formula; symmetry; measured; method; phonon contribution to the entropy (T = 50 K) [J/(mol K)]; phonon contribution to the entropy (T = 100 K) [J/(mol K)]; phonon contribution to the entropy (T = 200 K) [J/(mol K)]; phonon contribution to the entropy (T = 298 K) [J/(mol K)]; phonon contribution to the entropy (T = 600 K) [J/(mol K)]; phonon contribution to the entropy (T = 1000 K) [J/(mol K)]
CuPS3; P42/mnm; -; r²SCAN; 16.5; 46.0; 99.0; 139.0; 218.5; 280.5
Cu₂NaO₂; Pnma, No. 62; -; r²SCAN; 8.5; 32.5; 79.5; 117.5; 196.0; 257.5
claudetite II (As₂O₃); -; standard entropy = 117 J/(mol K) (claudetite, 298.15 K); r²SCAN+rVV10; 18.0; 41.5; 83.5; 117.5; 191.5; 252.0
ZrNCl; R-3m; -; r²SCAN+rVV10; 3.3; 15.3; 42.3; 64.2; 110.1; 146.7
TaTiC₂; P4/mmm, No. 123; -; r²SCAN; 3.2; 14.8; 42.0; 66.8; 124.4; 172.4
SnMgLa₂O₆; P2₁/c, No. 14; -; r²SCAN; 14; 54; 141; 213; 368; 490
Ba5V3O12F; P63/m; -; r²SCAN; 65; 189; 395; 548; 867; 1121
TiEuO₃Cl; C2/m, No. 12; -; r²SCAN; 10.8; 38.4; 93.6; 138.0; 231.0; 304.8
Al2SiTe; I-42d; -; r²SCAN+rVV10; 12.4; 37.2; 81.2; 114.0; 178.8; 228.8
GaRhRuTi; F-43m, No. 216; -; r²SCAN; 4.8; 27.6; 76.0; 111.2; 178.0; 228.0
BaCO3; R3m; BaCO3 (Pnma): standard entropy = 112.1 J/(mol K) (298.15 K, evaluated compilation); r²SCAN; 12.0; 38.5; 81.5; 112.0; 177.5; 234.5
N-melilite (Y₂Si₃O₃N₄); -; -; r²SCAN; 8; 38; 110; 178; 337; 476
AuCs₂H₅; I4mm, No. 107; -; r²SCAN; 58.4; 107.2; 166.4; 209.6; 305.6; 391.2
Na2S2O6·2H2O; Pnma; -; r²SCAN; 26; 86; 197; 286; 482; 651
HfCu₂Sr₂S₅; C2/m, No. 12; -; r²SCAN; 42; 120; 248; 337; 505; 631
TiPN₃; Amm2, No. 38; -; r²SCAN; 2.5; 11.0; 36.5; 63.0; 128.0; 185.5